Computed values

[DFT-r2SCAN] Rb2LaNpO6 (space group Fm-3m): volume = 17.3 Å³/atom
[r2SCAN+U] Tl3CeF6 (space group P21/c): formation energy = -2.85 eV/atom
[DFT-r2SCAN] orthorhombic MgAlON (space group Pca21): mean Bader charge (Mg) = 1.72 e, mean Bader charge (Al) = 2.50 e, mean Bader charge (O) = -1.75 e, mean Bader charge (N) = -2.47 e
[r2SCAN with HSE06 band edges] Nb3Co/a-HfO2 gate stack (remark: a learned potential made the glass; doubtful): hole barrier = 4.106 eV
[DFT-r2SCAN] ZnTi3N2 (space group P63/mmc): shear modulus = 117 GPa, Young's modulus = 287 GPa, Poisson ratio = 0.23, density = 5.53 g/cm³, hydrostatic bulk modulus = 175 GPa, universal anisotropy index = 0.16
[mBJ] orthorhombic InS (space group Pnnm): computed band gap = 2.17 eV; vs measured: band gap 1.9 eV (orthorhombic)
[DFT-r2SCAN] triclinic Y4MnZn (space group P-1): formation energy = -0.07 eV/atom
[r2SCAN+U] orthorhombic KWF6 (space group Immm): magnetisation = 0.062 T
[DFT-r2SCAN] tetragonal LaNiRhGe2 (space group P4/nmm): elastic constant (C11) = 224 GPa, elastic constant (C12) = 78.1 GPa, elastic constant (C13) = 95.1 GPa, elastic constant (C33) = 193 GPa, elastic constant (C44) = 82.6 GPa, elastic constant (C66) = 67.0 GPa
[DFT-r2SCAN] tetragonal Y2Ir4Ga3Al (space group P-4m2): states at the Fermi level per eV per atom of its element (Y 4d) = 0.47, states at the Fermi level per eV per atom of its element (Ir 5d) = 0.34, states at the Fermi level per eV per atom of its element (Ga 4s) = 0.049, states at the Fermi level per eV per atom of its element (Ga 4p) = 0.28, states at the Fermi level per eV per atom of its element (Al 3p) = 0.33
[r2SCAN+rVV10] monoclinic In2Ga3Bi2 (space group C2/m): states at the Fermi level = 0.40 per eV per atom
[DFT-r2SCAN] Hf3TiN4 (space group R-3m): formation energy = -1.88 eV/atom
[DFT-HSE06] orthorhombic Ta2NbGaN (space group Cmc21): computed band gap = 0.00 eV
[HSE06+BSE] La3NbO7 (space group Cmcm), +2.4% uniaxial strain along [010] (remark: doubtful): binding energy of the lowest direct exciton = 0.751 eV, energy of the lowest bright exciton = 4.063 eV, refractive index at 589 nm with excitons = 2.244
[r2SCAN+rVV10] rhombohedral Na4Sc3VTe8 (space group R-3m): net magnetic moment = 0.13 μB/atom
[DFT-HSE06] trigonal Rb2SeF6 (space group P-3m1): computed least direct gap = 5.75 eV, computed band gap with spin-orbit coupling = 5.37 eV
[DFT-r2SCAN] rhombohedral Sc5Hf3N8 (space group R-3m): rms displacement along one axis at 298 K (Sc) = 0.054 Å, rms displacement along one axis at 298 K (Hf) = 0.049 Å, rms displacement along one axis at 298 K (N) = 0.059 Å
[DFT-r2SCAN] orthorhombic FeCo14Ga (space group Cmmm): nearest neighbours (Co–Co) = 2.40 Å, nearest neighbours (Co–Ga) = 2.44 Å, nearest neighbours (Fe–Co) = 2.44 Å
[DFT-r2SCAN] Ga4Sb2O9 (space group Pbam): shear modulus = 59 GPa, Young's modulus = 150 GPa
[HSE06+D3] rhombohedral Bi2Se3 (space group R-3m): computed band gap = 0.58 eV; vs measured: band gap 0.22 eV (rhombohedral tetradymite, 10 K, luminescence)
[PET-OMat-S (machine-learned potential)] tetragonal Na2TlSbSe4 (space group I-42m): lowest optical phonon at the zone centre (negative if imaginary) = 17.23 cm⁻¹
[DFT-HSE06] rhombohedral La2AsBi(11-20) (space group R-3m), 8.9 Å film: surface electron affinity = 3.35 eV
[rev-vdW-DF2] monoclinic CdHgS2 (space group P21/m): mean electron effective mass = 0.17 m_e
[DFT-r2SCAN] tetragonal Ni12Ga3Si (space group P4/mmm): bulk modulus = 211 GPa